| compound | symmetry | case | theory | remark | result | lab value |
|---|---|---|---|---|---|---|
| CeNiIn2 | Cmcm | - | DFT (r2SCAN) | - | crystallographic density D$_x$ 8.09 g/cm^3; atomization energy per atom 3.83 eV atom⁻¹; DOS at the Fermi level 0.76 per eV per atom | - |
| SnAs$_2$S | Pmn2$_1$ | - | vdW-DF-cx | - | net magnetic moment μ 0.0 μ_B/atom | - |
| Be$_4$ZnSe$_5$ | I$\bar{4}$m2 | temperature: 300, bands: hse06, carriers: holes, doping: 19 | AMSET (r2SCAN's bands fitted to HSE06's, with spin-orbit coupling) | - | Seebeck coefficient calculated with AMSET at room temperature and a hole concentration of 10¹⁹ cm⁻³ 262 μV/K | - |
| SnInAu | P4/nmm | - | DFT (PBEsol) | without LO-TO splitting | maximum zone-center phonon frequency (no LO-TO splitting) 144 1/cm | - |
| Co2PdPt2 | P41212 | - | DFT (r2SCAN) | - | average volume per atom 14 Å3/atom | - |
| Mo$_3$VH$_4$ | P6$_3$/mmc | spin-restricted | DFT (r2SCAN) | - | average volume per atom 8 Å3/atom | - |
| Cd$_5$Se$_4$I$_2$ | Pm | - | DFT (r2SCAN) | - | electron effective mass for density of states calculations 0.16 m_e; minimum directional electron effective mass 0.16 m_e; effective electron mass m$_n$* in the direction of largest mass 0.19 m_e; splitting between the lowest and next conduction bands at the conduction band minimum 1.39 eV; hole density-of-states effective mass 3.09 m_e; lowest hole effective mass in any crystal direction 1.10 m_e | - |
| β-Sn | I41/amd | +1.5% biaxial strain in the (001) plane | DFT (PBEsol) | - | average volume per atom 27 Å3/atom | unstrained Sn (I41/amd): volume = 27.06 Å³/atom (298 K, diffraction) |